Calculated properties

LiNbO3-type MgO3Sn, (11-20) surface, film thickness 10.5 Å
functional: SCAN
surface electron affinity: 5.38 eV

Cs2HfLi2Se4 (C222, no. 21)
functional: r2SCAN+rVV10
distance to the next valence band: 0.60 eV

Ni4Au3 (I4/mmm), spins ferromagnetic
functional: r2SCAN-L
density of states within about 0.4 eV of the Fermi level: 0.965 states/eV per atom
spin polarisation near the Fermi level: -58.92 %
largest spin moment on one atom: 0.600 μB

CoTa2 (I4/mcm, no. 140)
functional: LDA
volume: 14.7 Å³/atom
experimental value: volume = 15.49 Å³/atom (diffraction)

Au2La8Zn (C2/m, no. 12)
functional: r²SCAN
nearest neighbours (La–Au): 2.98 Å
nearest neighbours (La–Zn): 3.17 Å

TaPd2/Ge (111) Schottky contact
functional: r²SCAN
interface energy: 0.13 J/m²

CaHfLa2O6 (P21/c, no. 14)
functional: r²SCAN
rms displacement at 298 K (Ca, a): 0.073 Å
rms displacement at 298 K (Ca, b): 0.070 Å
rms displacement at 298 K (Ca, c): 0.070 Å
rms displacement at 298 K (La, a): 0.078 Å
rms displacement at 298 K (La, b): 0.073 Å
rms displacement at 298 K (La, c): 0.083 Å

Ag2InGaS4 (I-42m)
functional: r²SCAN
lowest optical phonon at the zone centre (negative if imaginary): 43.07 cm⁻¹
mean lattice thermal conductivity at 300 K: 1.287 W/(m K)
lattice thermal conductivity across the c axis at 300 K: 1.539 W/(m K)
mean lattice thermal conductivity at 300 K with a single isotope of each element: 1.292 W/(m K)